Within HSE06@PBE, LuBi2O4I (P4/mmm) is found to have a calculated band gap of 2.38 eV.

AcCuBi2 (P4/nmm) was studied in r2SCAN+rVV10, where its spin polarisation of the current, negative for the minority spin equals 0.0 %, its root-mean-square Fermi velocity equals 10.13 10⁵ m/s, its lowest plasma frequency of any direction equals 1.91 eV, its resistivity times mean free path equals 22.3 10⁻¹⁶ Ω m², its resistivity times mean free path, along the best axis equals 16.5 10⁻¹⁶ Ω m² and its resistivity times mean free path, along the worst axis equals 76.9 10⁻¹⁶ Ω m².

Within rev-vdW-DF2, K2MgPdF6 (I4/mmm) (no spin) is found to have a volume of 15.0 Å³/atom.

Within r2SCAN+rVV10, RbKCl2F2 (I4mm) is found to have an energy of formation of -2.06 eV/atom.

Within DFT (LDA), NaCl-type lithium iodide (-1.5% biaxial strain in the (001) plane) is found to have a mean electron mass of 0.57 m_e.

Within PBEsol, SiO2: α-quartz with 1 N added and 2 O removed, in charge state +1, structure 4c9b87 is found to have an energy from the start of -0.93 eV.

V5B4S4 (Pm) was studied in DFT-PBE, where its density equals 4.61 g/cm³, its cohesive energy equals 5.73 eV/atom and its states at Fermi level equals 0.47 per eV per atom.

rock-salt hafnium(IV) carbide(110) (Fm-3m) (14.5 Å film) was studied in DFT-PBE, where its work function equals 3.57 eV. In the lab, HfC (Fm-3m) shows a work function of 3.4 eV.

Within DFT-PBE, MoMn2B4 (Immm) is found to have a calculated band gap of 0.00 eV.

Within DFT-r2SCAN, LiFe4ScO8 (R3m) is found to have a largest atomic moment of 3.84 μB, a magnetisation of 0.77 T and a lead of parallel spins over the best other order of -178 meV per magnetic atom.

Within DFT-PBE, C15 HfZn2 (Fd-3m) (-0.8% biaxial strain in the (001) plane) is found to have a calculated band gap of 0.00 eV. As measured, unstrained HfZn2 (cubic Laves, MgCu2 type, Fd-3m) has a band gap of 0 eV (a metal, no gap).

Within r2SCAN+rVV10, HfBBr (P-3m1) is found to have a density of 9.02 g/cm³, a cohesive energy of 6.00 eV/atom and a states at Fermi level of 0.251 per eV per atom.

InAlTe3 (Cc) was studied in r2SCAN+rVV10, where its volume equals 34.0 Å³/atom.

L10-ordered MnGa was studied in DFT-PBEsol, where its lattice constant a equals 2.687 Å, its lattice constant c equals 3.579 Å, its density equals 8.011 g/cm³, its mean distance to the nearest neighbour equals 2.610 Å and its shortest distance between two atoms equals 2.610 Å.

Within DFT-r2SCAN, BiSbO2S (Cmcm) is found to have a net moment of 0.00 μB/atom.

Ir3Ge7-type trimolybdenum heptaantimonide was studied in DFT-r2SCAN, where its volume equals 22.3 Å³/atom.

Within DFT-r2SCAN, Sc3V2Pt3 (P63/mcm) is found to have a density of 9.67 g/cm³, an energy above competing phases of 101 meV/atom, a cohesive energy of 5.70 eV/atom and a states at Fermi level of 0.77 per eV per atom.

Within DFT-r2SCAN, Li3Al2(PO4)3 (P1) is found to have a density of 2.44 g/cm³, an energy above competing phases of 64 meV/atom and a cohesive energy of 5.50 eV/atom.

PbSb2O6-type CaSb2O6 (P-31m) was studied in r2SCAN+rVV10, where its volume equals 13.2 Å³/atom. Measurements on it find a volume of 13.27 Å³/atom (294 K, diffraction).

Within PET-OMAD-S (machine-learned potential), BaAlSi (P-6m2) is found to have an energy of formation of -0.39 eV/atom.

Within RPBE, rock-salt potassium iodide (at 3 GPa) is found to have a calculated smallest direct gap of 4.595 eV. Experiment gives KI (Fm-3m) at ambient pressure a band gap of 6.3 eV.

HfRuSi (P-62m) was studied in r2SCAN+rVV10, from the Fermi surface, where its mean plasma frequency equals 4.17 eV.

Within r2SCAN+rVV10, K2HgCdP2 (Ibam) is found to have an energy of formation of -0.36 eV/atom.

Within r2SCAN+D3(BJ), a 2D sheet of tolbachite (copper dichloride) (2 layers) (remark: doubtful: the reference from which the result counts may be unsound) is found to have a cleavage energy of -0.41 J/m2.

Within DFT-r2SCAN, PtAuGa4 (P4/mmm) is found to have a density of 10.27 g/cm³, an energy above competing phases of -8 meV/atom, a cohesive energy of 3.85 eV/atom and a states at Fermi level of 0.35 per eV per atom.

Within DFT-r2SCAN, RbTiO2(OH) (Pm) is found to have a net moment of 0.00 μB/atom.

Sn2SF2 (P-3m1) was studied in DFT-r2SCAN, where its energy of formation equals -1.47 eV/atom.

Within DFT-PBEsol, Nb2C (P-3m1) (at 6 GPa) is found to have a resistivity times mean free path, ρλ (in the basal plane) of 16.88 10⁻¹⁶ Ω m² and a resistivity times mean free path, ρλ (along c) of 16.61 10⁻¹⁶ Ω m².

Within DFT-r2SCAN, BaLaCuO4 (I4mm) is found to have an energy of formation of -2.43 eV/atom.

Within PET-OMAD-S (machine-learned potential), AlGaP2 (P-4m2) is found to have a mean lattice thermal conductivity at 300 K of 41.98 W/(m K), a lattice thermal conductivity across the c axis at 300 K of 44.50 W/(m K), a lattice thermal conductivity along the c axis at 300 K of 36.95 W/(m K) and a mean lattice thermal conductivity at 300 K with a single isotope of each element of 42.92 W/(m K).

Within DFT-r2SCAN, TaWC (P3m1) is found to have a bulk modulus of 300 GPa.

BaScInBr6 (P21) was studied in DD-r2SCANH with spin-orbit coupling, where its calculated band gap equals 4.38 eV.